First-principles data

With DFT (r2SCAN), we obtain for CuNi<sub>9</sub>Sb<sub>2</sub> (P4/mmm) an average partial charge on nickel by Bader partitioning of -0.08 e, an average partial charge on copper by Bader partitioning of 0.03 e and an average partial charge on antimony by Bader partitioning of 0.34 e.

Calculations on GaN covered by a-Ca<sub>0.7</sub>Hf<sub>0.3</sub>O<sub>1.3</sub> with r2SCAN with hybrid band edges (remark: a learned potential made the glass) yield a valence band offset (semiconductor relative to the insulator) of 0.791 eV.

Calculations on GaCo<sub>2</sub>Ta<sub>2</sub>Sb (I-42d) (at 300 K) with DFT (r2SCAN) yield an a-axis phonon thermal conductivity κ<sub>ph</sub> of 17 W m⁻¹ K⁻¹, a lattice thermal conductivity along [010] of 17 W m⁻¹ K⁻¹ and a lattice thermal conductivity along [001] of 15 W m⁻¹ K⁻¹.

With r2SCAN+rVV10, we obtain for HgSr<sub>2</sub>O<sub>2</sub>I<sub>2</sub> (C2/m) a cell volume per atom of 25.8 Å³ per atom.

With r2SCAN+rVV10, we obtain for Ge<sub>3</sub>Te<sub>4</sub> (R-3m) a shear modulus of 6.7 GPa, a Young's modulus E of 18.8 GPa, a Poisson's ratio (μ) of 0.42, a mass per unit volume of 6.34 g/cm3, a hydrostatic bulk modulus of 35.0 GPa and an A<sub>U</sub> of 0.96.

Calculations on Sc6ZnSb2 (P-62m) with DFT (r2SCAN) yield a mean Sc Bader volume of 14.8 Å^3, a mean Zn Bader volume of 35.2 Å^3 and a mean Sb Bader volume of 40.9 Å^3.

Calculations on Sr2CrOsO6 (R-3) with r2SCAN+U yield a magnetic moment of 0.00 Bohr magnetons per atom. In experiments on it, the saturation moment per atom is 0.022 μB (polycrystal, 4.5 K, vibrating-sample magnetometry up to 35 T).

Calculations on InAuPtLa (R3m) with DFT (PBEsol) yield a theoretical band gap of 0.00 eV.

With r2SCAN with HSE06 band edges, we obtain for the V<sub>Zr</sub> defect in orthorhombic ZrCaO<sub>3</sub> (Pnma) a number of unpaired spins in charge state +3 of 1, a number of unpaired spins in charge state +2 of 0.00, a number of unpaired spins in charge state +1 of 1, a number of unpaired spins in charge state 0 of 0.00 and a number of unpaired spins in charge state -3 of 1.

Calculations on BiRh<sub>4</sub>Nb<sub>4</sub>Sb<sub>3</sub> (P-43m) with DFT (r2SCAN) yield a N(E) within ~0.4 eV of E<sub>F</sub> of 0.767 states/eV per atom, a spin polarization near the Fermi level of 56.81 %, a maximum zone-centre vibrational frequency of the computational cell of 223.8 cm^-1, a maximum site-projected spin moment of 1.008 μ_B and an E<sub>mix</sub> (ref. NbRhSb and NbRhBi, both F-43m) of -7.142 meV per atom.

With DFT (r2SCAN), we obtain for Zn<sub>15</sub>Pt<sub>2</sub>Ca<sub>2</sub> (R-3m) an average partial charge on calcium by Bader partitioning of 1.39 e, an average partial charge on platinum by Bader partitioning of -1.00 e and an average partial charge on zinc by Bader partitioning of -0.05 e.

With r2SCAN shifted to the HSE06 gap, we obtain for AgHfGeO5 (C2/c) a refractive index n for 589 nm light polarised at 4° to the c axis of 2.20, a n(589 nm) at 33° from the a axis of 2.60 and a refractive index at 589 nm in a direction 27° from the b axis of 2.69.

With DFT (r2SCAN), we obtain for SnRhMg (P4/nmm) a shear modulus of 28.8 GPa, a Young's modulus E of 77.5 GPa, a Poisson's ratio (μ) of 0.35, a mass per unit volume of 6.99 g/cm3, a hydrostatic bulk modulus of 83.2 GPa and an A<sub>U</sub> of 2.7.

Calculations on Bi<sub>16</sub>AgLu<sub>15</sub>O<sub>48</sub> (P1) with r2SCANh yield a bandgap calculated with spin–orbit coupling (SOC) of 1.75 eV, a mass per unit volume of 9.19 g/cm3 and a formation energy ΔE<sub>cp</sub> relative to the most competing phases of 57 meV per atom.

Calculations on the Cu<sub>K</sub> defect in ZrCuKSe<sub>3</sub> (Cmcm) (in the growth that favours it most) with r2SCAN with HSE06 band edges yield a formation energy with the Fermi level at midgap of 0.51 eV.

Calculations on BiCdCs<sub>2</sub>H (P2<sub>1</sub>/m) with r2SCAN+rVV10 yield an EFG tensor eigenvalue V<sub>zz</sub> for Cd of 26.9 ×10²¹ V/m², a cadmium electric field gradient (EFG) asymmetry parameter of 0.10, an EFG tensor eigenvalue V<sub>zz</sub> for Bi of 34.5 ×10²¹ V/m², a bismuth electric field gradient (EFG) asymmetry parameter of 0.93, an absolute value of the nuclear quadrupole coupling constant of bismuth of 352 MHz and a position of the highest-frequency peak in the bismuth NQR spectrum of 54.4 MHz.

With DFT (r2SCAN), we obtain for AlInMgO<sub>4</sub> (P4<sub>1</sub>22) an E<sub>hull</sub> of 26 meV per atom, a cohesive energy (E<sub>coh</sub>) of 5.41 eV/atom and a mass per unit volume of 5.05 g/cm3.

Calculations on the Cmcm Gd<sub>3</sub>NbO<sub>7</sub>(010)/Fd-3m Gd<sub>2</sub>Ti<sub>2</sub>O<sub>7</sub>(100) heterojunction with r2SCAN+rVV10 with HSE06 band edges (remark: 4f levels left out) yield a valence band offset (film relative to the substrate) of 0.68 eV and a conduction band offset (film relative to the substrate) of 0.45 eV.

With r2SCAN+rVV10 shifted to the HSE06 gap, we obtain for α-Cs<sub>3</sub>Sb<sub>2</sub>Cl<sub>9</sub> (P-3m1) a threshold energy for direct absorption of 1 per micrometer of 3.03 eV, a theoretical absorption threshold measured from the band-gap energy of 0.14 eV, a threshold energy for direct absorption of 10 per micrometer of 3.24 eV, an optical absorption coefficient for vertical transitions at a wavelength of 589 nm of 0.00 per μm and a photovoltaic efficiency limit of a 0.5 μm film from direct optical transitions of 4.0 %.

With r2SCAN with HSE06 band edges, we obtain for the V<sub>Si</sub> defect in FeSi<sub>4</sub>P<sub>4</sub> (P1) (site 1a at 0.85 0.97 0.7, in the growth that favours it most) (remark: further charges may be stable) a ΔE<sub>f</sub>(q = 0) with the Fermi energy at the VBM of 2.72 eV, a ΔE<sub>f</sub>(q = -1) with the Fermi energy at the VBM of 3.98 eV, a ΔE<sub>f</sub>(q = -2) with the Fermi energy at the VBM of 5.45 eV, a ΔE<sub>f</sub>(q = -3) with the Fermi energy at the VBM of 7.25 eV and a ΔE<sub>f</sub>(q = -4) with the Fermi energy at the VBM of 9.87 eV.

Calculations on ZrNiP2 (P4/nmm) with DFT (r2SCAN) yield a root-mean-square displacement of Zr along one axis at 298 K of 0.065 Å, a root-mean-square displacement of Ni along one axis at 298 K of 0.072 Å and a root-mean-square displacement of P along one axis at 298 K of 0.071 Å.

Calculations on AsBrCs4 (No. 15) with hybrid DFT (HSE06) yield a theoretical band gap of 0.43 eV.

Calculations on palladium dissolved at low concentration in Mo<sub>2</sub>C (P-31m) with DFT (r2SCAN) (remark: it replaces Mo; with a chemical potential of -0.02 eV for the replaced atom) yield a solution energy E<sub>sol</sub> (elemental solute reference) of 1.23 eV.

With MS1, we obtain for CuAuPt<sub>4</sub>Co<sub>2</sub> (P4mm) a N(E) within ~0.2 eV of E<sub>F</sub> of 0.625 states/eV per atom, a spin polarization near the Fermi level of -25.43 % and a maximum site-projected spin moment of 2.145 μ_B.

With r2SCAN+U+rVV10, we obtain for C<sub>14</sub>H<sub>20</sub>MnN<sub>2</sub>O<sub>14</sub> (P-1) an electron mass in a direction 5° away from the perpendicular to the b–c plane of 6.6 m₀.

With DFT (LDA), we obtain for a (100) slab of BiBa<sub>2</sub> (I4/mmm) (7.8 Å film) an E<sub>vac</sub> − E<sub>F</sub> of 1.54 eV.

With r2SCAN+U, we obtain for wolframite-type MoMnO<sub>4</sub> (remark: in its own antiferromagnetic order) a magnetic moment of 0.00 Bohr magnetons per atom.

With DFT (r2SCAN), we obtain for NbFeAgLiO<sub>5</sub> (Pca2<sub>1</sub>) a cell volume per atom of 12.2 Å³ per atom.

With DFT (r2SCAN), we obtain for InCuTeO<sub>6</sub> (P4<sub>2</sub>nm) an absolute value of the nuclear quadrupole coupling constant of indium of 99.1 MHz, a position of the highest-frequency peak in the indium NQR spectrum of 16.3 MHz, an EFG tensor eigenvalue V<sub>zz</sub> for Te of -2.74 ×10²¹ V/m² and a tellurium electric field gradient (EFG) asymmetry parameter of 0.20.

With DFT (r2SCAN), we obtain for Ni5InSi (P4/mmm) a ρλ figure of merit along the worst transport axis of 13.0 ×10⁻¹⁶ Ω m².

With DFT (r2SCAN), we obtain for 10H-ZnS (+1.5% biaxial strain in the (11-20) plane, other dimensions held) a lowest optical-branch frequency at the BZ center (negative for an imaginary mode) of 27.81 cm^-1, an average high-frequency dielectric constant of 5.424 and a directionally averaged long-wavelength refractive index of 2.329. Experiment gives unstrained ZnS (cubic, F-43m) an electronic permittivity of 5.13 and a refractive index of 2.3 (at 1060 nm, 298 K).

With DFT (r2SCAN), we obtain for IrRh<sub>2</sub>Mo (Cmcm) a bandgap calculated with spin–orbit coupling (SOC) of 0.00 eV.